Calculated properties

- SrCuZnSi2 (I-4m2): DFT-r2SCAN energy above hull (E_hull) 0.0 meV atom⁻¹, cohesive energy per atom 3.68 eV/atom, density of states at the Fermi level 0.24 per eV per atom, γ_bare 2.80 mJ/(mol K²), mass per unit volume 5.04 g/cm3
- C₇H₇CaNO₆ (C2/c): r2SCAN+rVV10 phonon entropy S_ph(50 K) 29 J/(mol K), phonon entropy S_ph(100 K) 84 J/(mol K), phonon entropy S_ph(200 K) 185 J/(mol K), phonon entropy S_ph(298 K) 271 J/(mol K), phonon entropy S_ph(600 K) 488 J/(mol K), phonon entropy S_ph(1000 K) 700 J/(mol K)
- WCrB₂ (Amm2): PBEsol+DMFT electronic specific heat coefficient C_el/T 6.852 mJ/(mol K²)
- α-NaFeO2-type SrHfN₂ (R3̄m): DFT-PBEsol S_298.15 92.20 J/(mol K)
- W₂Ni₅Pt₅ (C2/m): DFT-r2SCAN energy above hull (E_hull) 59 meV atom⁻¹, cohesive energy per atom 5.79 eV/atom, density of states at the Fermi level 0.75 per eV per atom, γ_bare 21.2 mJ/(mol K²), mass per unit volume 16.9 g/cm3, SOC-corrected formation energy -0.149 eV/atom
- Ti₄PN₂ (Cmcm): DFT-r2SCAN energy above hull (E_hull) 61 meV atom⁻¹, cohesive energy per atom 6.13 eV/atom, density of states at the Fermi level 0.60 per eV per atom, γ_bare 9.80 mJ/(mol K²), mass per unit volume 5.03 g/cm3
- Ti2Co4GaAl (I-4m2): PBEsol+DMFT electronic specific heat coefficient C_el/T 26.712 mJ/(mol K²)
- Sc2MnCdC (P4/mmm): PBEsol+DMFT (remark: not the ground state) electronic specific heat coefficient C_el/T 28.220 mJ/(mol K²)
- Li₂PtSb (F4̄3m): DFT-PBEsol frequency of the lowest Γ-point optical mode (negative values denote imaginary frequencies) 121.2 cm-1, mean linear expansion coefficient α at 300 K 16.81 ×10⁻⁶ K⁻¹, heat-capacity-weighted average of the mode Grüneisen parameters at 300 K 1.883, C_p at 300 K 92.60 J/(mol K), S_298.15 126.40 J/(mol K)
- Ti4CoZn3 (P4/mmm), (110) surface, 4.3 Å film: PBEsol+DMFT electronic specific heat coefficient C_el/T 84.16 mJ/(mol K²)
- MnRh2Ir (P4/mmm): DFT-r2SCAN energy above hull (E_hull) 20 meV atom⁻¹, cohesive energy per atom 5.53 eV/atom, density of states at the Fermi level 0.95 per eV per atom, γ_bare 8.96 mJ/(mol K²), mass per unit volume 13.69 g/cm3, SOC-corrected formation energy -0.229 eV/atom
- La4Bi2O (I4/mmm): r2SCAN+rVV10 energy above hull (E_hull) 81 meV atom⁻¹, cohesive energy per atom 5.16 eV/atom, density of states at the Fermi level 0.64 per eV per atom, γ_bare 10.57 mJ/(mol K²), mass per unit volume 7.90 g/cm3, SOC-corrected formation energy -1.592 eV/atom
- CuMn(PO₄)₂ (P2₁/m): r2SCAN+U heat capacity at constant volume (50 K) 29 J/(mol K), heat capacity at constant volume (100 K) 77 J/(mol K), heat capacity at constant volume (200 K) 150 J/(mol K), heat capacity at constant volume (298 K) 196 J/(mol K), heat capacity at constant volume (600 K) 259 J/(mol K), heat capacity at constant volume (1000 K) 283 J/(mol K)
- V₂AuSn (I4/mmm): DFT-r2SCAN energy above hull (E_hull) 0.0 meV atom⁻¹, cohesive energy per atom 4.19 eV/atom, density of states at the Fermi level 0.43 per eV per atom, γ_bare 4.00 mJ/(mol K²), mass per unit volume 10.27 g/cm3, SOC-corrected formation energy -0.200 eV/atom
- HfZrZn3 (Cmcm): DFT-r2SCAN energy above hull (E_hull) 29 meV atom⁻¹, cohesive energy per atom 3.59 eV/atom, density of states at the Fermi level 0.70 per eV per atom, γ_bare 8.25 mJ/(mol K²), mass per unit volume 8.85 g/cm3, SOC-corrected formation energy -0.295 eV/atom
- Y₂VO₄(AsO₄) (I4̄m2): DFT-r2SCAN phonon entropy S_ph(50 K) 11 J/(mol K), phonon entropy S_ph(100 K) 53 J/(mol K), phonon entropy S_ph(200 K) 148 J/(mol K), phonon entropy S_ph(298 K) 228 J/(mol K), phonon entropy S_ph(600 K) 402 J/(mol K), phonon entropy S_ph(1000 K) 545 J/(mol K)
- Ca2PdSn8 (P4/mmm): DFT-r2SCAN energy above hull (E_hull) 87 meV atom⁻¹, cohesive energy per atom 3.43 eV/atom, density of states at the Fermi level 0.38 per eV per atom, γ_bare 9.9 mJ/(mol K²), mass per unit volume 6.68 g/cm3, SOC-corrected formation energy -0.308 eV/atom
- Ba₂MgB₆O₁₂ (R3̄): DFT-r2SCAN phonon entropy S_ph(50 K) 25 J/(mol K), phonon entropy S_ph(100 K) 92 J/(mol K), phonon entropy S_ph(200 K) 225 J/(mol K), phonon entropy S_ph(298 K) 334 J/(mol K), phonon entropy S_ph(600 K) 594 J/(mol K), phonon entropy S_ph(1000 K) 827 J/(mol K)
- ScNbCo₄ (F4̄3m): PBEsol+DMFT electronic specific heat coefficient C_el/T 24.450 mJ/(mol K²)
- Mg₂Rh₁₂P₇ (P6̄): DFT-r2SCAN energy above hull (E_hull) 32 meV atom⁻¹, cohesive energy per atom 5.21 eV/atom, density of states at the Fermi level 0.39 per eV per atom, γ_bare 19.5 mJ/(mol K²), mass per unit volume 8.50 g/cm3
- SrCaIn₄O₈ (R3m): DFT-r2SCAN heat capacity at constant volume (50 K) 52 J/(mol K), heat capacity at constant volume (100 K) 126 J/(mol K), heat capacity at constant volume (200 K) 234 J/(mol K), heat capacity at constant volume (298 K) 286 J/(mol K), heat capacity at constant volume (600 K) 330 J/(mol K), heat capacity at constant volume (1000 K) 342 J/(mol K)
- rock-salt RbCl (Fm-3m): DFT-r2SCAN mean linear expansion coefficient α at 300 K 33.55 ×10⁻⁶ K⁻¹, heat-capacity-weighted average of the mode Grüneisen parameters at 300 K 1.511, C_p at 300 K 51.18 J/(mol K), S_298.15 94.10 J/(mol K) [lab value: linear thermal expansion coefficient 35.9 10⁻⁶/K (298 K), Grüneisen parameter 1.606 (rock salt, 295 K), heat capacity 52.3 J/(mol K) (300 K), standard entropy 95.9 J/(mol K) (B1, 298.15 K)]
- B19 VPt, under uniaxial strain of -1.6% in the [010] direction: PBEsol+DMFT electronic specific heat coefficient C_el/T 6.502 mJ/(mol K²)
- SrIrPtGa₂ (P4/nmm): DFT-r2SCAN energy above hull (E_hull) 4 meV atom⁻¹, cohesive energy per atom 4.86 eV/atom, density of states at the Fermi level 0.39 per eV per atom, γ_bare 4.60 mJ/(mol K²), mass per unit volume 10.53 g/cm3, SOC-corrected formation energy -0.784 eV/atom
- corundum-type V₂O₃, at 6 gigapascals: PBEsol+DMFT electronic specific heat coefficient C_el/T 68.65 mJ/(mol K²)
- La₆Au₅Ge (Immm): DFT-r2SCAN energy above hull (E_hull) 75 meV atom⁻¹, cohesive energy per atom 4.56 eV/atom, density of states at the Fermi level 0.73 per eV per atom, γ_bare 20.8 mJ/(mol K²), mass per unit volume 9.76 g/cm3, SOC-corrected formation energy -0.853 eV/atom
- Sn (Cmcm): DFT-PBEsol frequency of the lowest Γ-point optical mode (negative values denote imaginary frequencies) 17.18 cm-1, mean linear expansion coefficient α at 300 K 3.318 ×10⁻⁶ K⁻¹, heat-capacity-weighted average of the mode Grüneisen parameters at 300 K 0.333, C_p at 300 K 24.23 J/(mol K), S_298.15 45.52 J/(mol K) [lab value: Sn (I41/amd): Grüneisen parameter 2.1; Sn (body-centred tetragonal, I41/amd): heat capacity 26.8 J/(mol K); Sn (white, I41/amd): standard entropy 51.08 J/(mol K) (298 K); Sn (β, I41/amd): linear thermal expansion coefficient 23.5 10⁻⁶/K (273 to 373 K)]
- CaTi₂Ir₃ (P4/mmm): DFT-r2SCAN energy above hull (E_hull) 0.0 meV atom⁻¹, cohesive energy per atom 6.28 eV/atom, density of states at the Fermi level 0.49 per eV per atom, γ_bare 6.96 mJ/(mol K²), mass per unit volume 11.92 g/cm3, SOC-corrected formation energy -0.803 eV/atom
- VNiAl₂ (P4/mmm): DFT-r2SCAN energy above hull (E_hull) 89 meV atom⁻¹, cohesive energy per atom 4.55 eV/atom, density of states at the Fermi level 0.49 per eV per atom, γ_bare 4.68 mJ/(mol K²), mass per unit volume 5.12 g/cm3
- VWS₂Se₂ (Cm), lattice parameters set to MoWS₂Se₂ values: PBEsol+DMFT electronic specific heat coefficient C_el/T 9.078 mJ/(mol K²)
- CrPtZn₂ (Fm3̄m): DFT-r2SCAN energy above hull (E_hull) 0.0 meV atom⁻¹, cohesive energy per atom 3.42 eV/atom, density of states at the Fermi level 0.22 per eV per atom, γ_bare 2.04 mJ/(mol K²), mass per unit volume 11.1 g/cm3, SOC-corrected formation energy -0.378 eV/atom
- FePd₄Zn₃ (P4/mmm): DFT-r2SCAN energy above hull (E_hull) 18 meV atom⁻¹, cohesive energy per atom 3.65 eV/atom, density of states at the Fermi level 0.40 per eV per atom, γ_bare 7.52 mJ/(mol K²), mass per unit volume 10.13 g/cm3